DFT results

r²SCAN+U gives Cs$_2$CrH$_4$F$_{10}$ (space group P2$_1$/c, #14) a computed least direct gap of 1.32 eV.
r²SCAN with HSE06 band edges predicts that a vacancy on the O sublattice in CNAS (Ca$_3$Al$_3$NbSi$_2$O$_{14}$) (2d site at (1/3, 2/3, 0.78)) (remark: further charges may be stable) has an emission width at 300 K (hole capture at charge 0) of 0.83 eV.
DFT (r2SCAN) gives TaTiPt$_{10}$ (space group C2/m, #12) a volume of 15.4 Å³/atom.
DFT (r2SCAN) predicts that thorium hexaboride (space group Pm-3m, #221) has a field gradient Vzz (Th) of 0.00 ×10²¹ V/m², a field gradient Vzz (B) of -0.91 ×10²¹ V/m², a field gradient's asymmetry (B) of 0.00, a quadrupole coupling size (B) of 0.891 MHz and a highest NQR line (B) of 0.446 MHz.
hybrid DFT (HSE06) gives ScNbO4 (space group I41/amd) a computed band gap of 5.11 eV. In experiments on ScNbO4 (monoclinic wolframite-type, P2/c), the band gap is 4.8 eV (powder, UV-vis diffuse reflectance).
r²SCAN+rVV10 predicts that Sr$_2$Pt$_2$Bi$_3$ (space group C2/m, #12) has an energy of formation of -0.64 eV/atom.
DFT (r2SCAN) predicts that Nb4Mn3Ru (space group Pmmm) has an elastic constant (C44) of 146 GPa, an elastic constant (C55) of 82.4 GPa and an elastic constant (C66) of 79.7 GPa.
TM predicts that HfCr$_3$Al$_2$C$_2$ (space group P3m1, #156) has an energy of formation of -0.25 eV/atom.
r²SCAN+U gives Sr$_6$Co$_5$O$_{15}$ (space group C2, #5) a bulk modulus of 114 GPa.
r²SCAN+rVV10 with HSE06 band edges predicts that a substitutional La impurity at the Hg site in Cu$_2$HgSiTe$_3$S (space group Cm, #8) (in the growth regime where the defect forms most readily) has a formation energy with Fermi level at valence band top (charge +1) of 1.42 eV and a formation energy with Fermi level at valence band top (charge 0) of 2.19 eV.
r²SCAN+U predicts that Sn$_2$VF$_6$ (space group C2/c, #15) has a largest spin moment within a sphere of 2.29 μB.
r²SCAN+rVV10 predicts that C7H7NO6Sr (space group P-1) has an elastic constant (C11) of 29.7 GPa, an elastic constant (C12) of 25.0 GPa, an elastic constant (C13) of 17.6 GPa, an elastic constant (C22) of 75.8 GPa, an elastic constant (C23) of 28.5 GPa and an elastic constant (C33) of 82.9 GPa.